Simulation summary

hybrid DFT (HSE06) gives argyrodite (Ag8GeS6) a calculated band gap of 1.53 eV. Experiment gives it a band gap of 1.4 eV (single crystal).

DFT (r2SCAN) predicts that Tl4Si5O12 (C2/c) has a calculated band gap of 3.58 eV.

DFT (LDA) predicts that SbGaSO6 (P312) has a calculated band gap of 1.59 eV.

hybrid DFT (HSE06) gives the barium niobium fluoride BaNbF7 (Pa-3) a calculated band gap of 7.15 eV.

hybrid DFT (HSE06) predicts that C11H10N4O (Aea2) has a calculated band gap of 4.14 eV.

hybrid DFT (HSE06) gives Cu2Zn4GeSi (P-6m2) (same cell size and shape as Rh2Zn4GeSi) a calculated band gap of 0.00 eV.

DFT (r2SCAN) predicts that the molybdenum nickel phosphide MoNiP8 (P-31c) has a calculated band gap of 0.00 eV.

BLYP gives NaV2O5 (Pmmn) a calculated band gap of 0.69 eV. Experimentally, it has an optical gap of 0.9 eV (single crystal, 300 K, ellipsometry).

MS2 gives ZnAl4As4Te (R3m) (same cell size and shape as ZnAl4As4Se) a calculated band gap of 1.26 eV.

an optimally tuned hybrid with spin-orbit coupling predicts that the sodium lithium tungsten oxide Na3LiWO5 (P-1) has a calculated band gap of 6.09 eV.

hybrid DFT (HSE06) gives BaAu2SnSeS3 (P1) a calculated band gap of 1.47 eV.

r²SCAN+D4 predicts that Bi6Po2Te4Se3 (C2/m) (remark: without spin-orbit coupling) has a calculated band gap of 0.45 eV.

hybrid DFT (HSE06) predicts that GaF3·3H2O (R3m) has a calculated band gap of 7.75 eV.

hybrid DFT (HSE06) gives CaLaTeSe (P4mm) (SL with (m, n) = (2, 2)) a calculated band gap of 0.00 eV.

mBEEF predicts that the (101) surface of NiCu4Al5 intermetallic (P4/mmm) (11.6 Å thick film) has a calculated band gap of 0.00 eV.

DFT (r2SCAN) predicts that PtSeTe (P-3m1) (-1.5% strain applied along the [1-100] axis) has a calculated band gap of 0.00 eV.

hybrid DFT (HSE06) gives Sr2Cd2SbAsF2 (P4mm) a calculated band gap of 1.42 eV.

DFT (r2SCAN) predicts that Mo4Ga3Al17 (P321) has a calculated band gap of 0.00 eV.

hybrid DFT (HSE06) predicts that the francium potassium rhodium fluoride Fr2KRhF6 (Fm-3m) has a calculated band gap of 4.62 eV.

r²SCAN+rVV10 gives the barium chromium telluride Ba2CrTe3 (Pnma) a calculated band gap of 0.00 eV.

PBEsol+DMFT gives IrPd intermetallic (P-6m2) a calculated band gap of 0.00 eV.

hybrid DFT (HSE06) gives the niobium vanadium selenide NbVSe5 (P21/m) a calculated band gap of 0.00 eV.

TASK gives As4Te5 (P21/m) (P = 1.5 GPa) a calculated band gap of 1.05 eV.

DFT (r2SCAN) predicts that fcc Pr (Fm-3m) (remark: 4f levels left out) has a calculated band gap of 0.00 eV. In experiments on Pr (P63/mmc), the band gap is 0 eV (a metal, no gap).